DFT results

Ga2Y2BN5 (Imm2) by DD-RSH-CAM => theoretical energy gap 2.20 eV
sodium ferrite (No. 92) by r2SCAN+U => maximum local magnetic moment 3.70 Bohr magnetons, volume magnetization μ0M 0.00 T, energy of the lowest non-ferromagnetic order relative to the ferromagnetic state -289 meV per magnetic atom; vs observed: NaFeO2 (R-3m): saturation moment per atom 1.25 μB (in a saturating field, pulsed-field magnetization to 25 T); NaFeO2 (β, Pna21): ordered moment 4.2 μB (for Fe, 290 K)
ZnBr2 (I41/acd) by PET-OMat (a learned potential that was trained on PBE), at its own relaxed structure and not DFT's => average volume per atom 36.8 Å3/atom; vs observed: volume 29.42 Å³/atom (diffraction)
LuMoO4 (C2/c), at 600 K by r2SCAN+U => lattice thermal conductivity along the a axis 3.5 W m⁻¹ K⁻¹, κL,b 2.7 W m⁻¹ K⁻¹, κL,c 3.4 W m⁻¹ K⁻¹
Sc2Mo3Mn4Ga3C6 (No. 189), double counting: fixed, bands: r2scan, kelvin: 600 by r2SCAN+DMFT at 600 K with a fixed double counting => magnetic-ion character at the poorer band edge in DMFT, set to 0 if gapless or if a wide band determines the gap 0.00 %
SmAuSn (No. 186), negative charge carriers (e⁻) by r2SCAN with spin–orbit coupling (remark: The undoped crystal's own electrons and holes change the coefficient by 10 μV/K or more up to 10²¹ per cm³ at 300 K, up to 10²¹ at 600 K and up to 10²¹ at 900 K, and the second set's often at heavier doping and lower temperature too. Those values hang on the overlap, and on giving electrons and holes the same relaxation time. r2SCAN can close a real gap. In the DFT code and without spin-orbit coupling, HSE06 gives these bands no gap) => absolute Seebeck coefficient S(T = 600 K) at doping level N = 1e+18 cm⁻³ -19 uV/K, absolute Seebeck coefficient S(T = 600 K) at doping level N = 1e+19 cm⁻³ -20 uV/K, absolute Seebeck coefficient S(T = 600 K) at doping level N = 1e+20 cm⁻³ -28 uV/K, absolute Seebeck coefficient S(T = 600 K) at doping level N = 1e+21 cm⁻³ -56 uV/K
Ba2GdBiO6 (No. 12) by r2SCAN meta-GGA => occupation n_5p per Ba atom 5.9, barium 5p band centre (filled states only, valence band top at zero) -10.60 eV, occupation n_5d per Gd atom 1.4, gadolinium 5d band centre (filled states only, valence band top at zero) -2.15 eV, occupation n_4f per Gd atom 7.1, gadolinium 4f band centre (filled states only, valence band top at zero) -1.76 eV
SrZn2Ga2 (I4/mmm) by r2SCAN meta-GGA => ⟨ε2^inter⟩ (800–2500 nm) 17